Simulation summary

Within r²SCAN, Nb2PtSi2 in Immm is found to have an e-ph coupling constant of 0.304 and a mean free path of electrons at 300 K of 7.826 nm.
Within r²SCAN, Li4HfRuO6 in C2 is found to have a ΔE to next VB (same spin) of 0.60 eV.
Sc3Pd4Ge2Si2 in No. 71 was studied in r²SCAN, where its average interband ε₂ between 800 and 2500 nm equals 19.
Within HSE06, C9H19ClN2O2S2Si in No. 7 is found to have a theoretical energy band gap of 4.83 eV.
Ba2TmInSe5 in Cmc21 was studied in r2SCAN+rVV10, where its vibrational Helmholtz free energy at 50 K equals 21 meV/atom, its vibrational Helmholtz free energy at 100 K equals 14 meV/atom, its vibrational Helmholtz free energy at 200 K equals -12 meV/atom, its vibrational Helmholtz free energy at 298 K equals -51 meV/atom, its vibrational Helmholtz free energy at 600 K equals -213 meV/atom and its vibrational Helmholtz free energy at 1000 K equals -487 meV/atom.
Zr4Ag3Au in No. 99 was studied in r²SCAN, where its reflectance (λ = 450 nm) equals 63 %, its reflectance (λ = 550 nm) equals 56 %, its reflectance (λ = 633 nm) equals 54 % and its reflectance (λ = 650 nm) equals 54 %.
Within LDA, a (110) slab of LaYAg2 in No. 225 (film thickness 7.8 Å) (remark: doubtful: it includes the strain energy of another functional's geometry) is found to have a specific surface energy of 1.04 J m-2.
Within r2SCAN+rVV10, YCuSnSe3 in No. 11 is found to have a first-neighbor distance r(Cu–Se) of 2.49 Å, a first-neighbor distance r(Y–Se) of 2.80 Å and a first-neighbor distance r(Sn–Se) of 3.05 Å.
Within r²SCAN, Y5ZrIr6 in No. 71 is found to have a mean atomic volume of 19.6 Å³ per atom.
Within r2SCAN and r2SCAN+rVV10, orthorhombic tin selenide in No. 62 is found to have an electronic dielectric constant of 15.1, an ε_ion of 15.4, an index of refraction of 3.88, a birefringence of 0.259, a below-gap reflectance of 0.349 and a clamped-ion polarisability of 10.7 Å³ per formula unit. In experiments on it, the electronic permittivity is 16 (single crystal, along c, 295 K, far-infrared reflectance) and the refractive index is 3.8 (at 589 nm).
Within r²SCAN, CoPd2 in No. 71 (remark: metallic, and in good metals electrons carry most of the heat) is found to have a bulk-to-shear modulus ratio of 2.92, a speed of longitudinal sound waves of 4.83 km/s, a vt of 2.34 km/s, an average sound velocity of 2.63 km/s, a Debye temperature of 326 K and a minimum lattice thermal conductivity of 0.92 W/m-K.
Within r2SCAN+rVV10, ordered AgI0.5Br0.5 in No. 122 is found to have an E(VB) − E(VB−1) of 0.00 eV.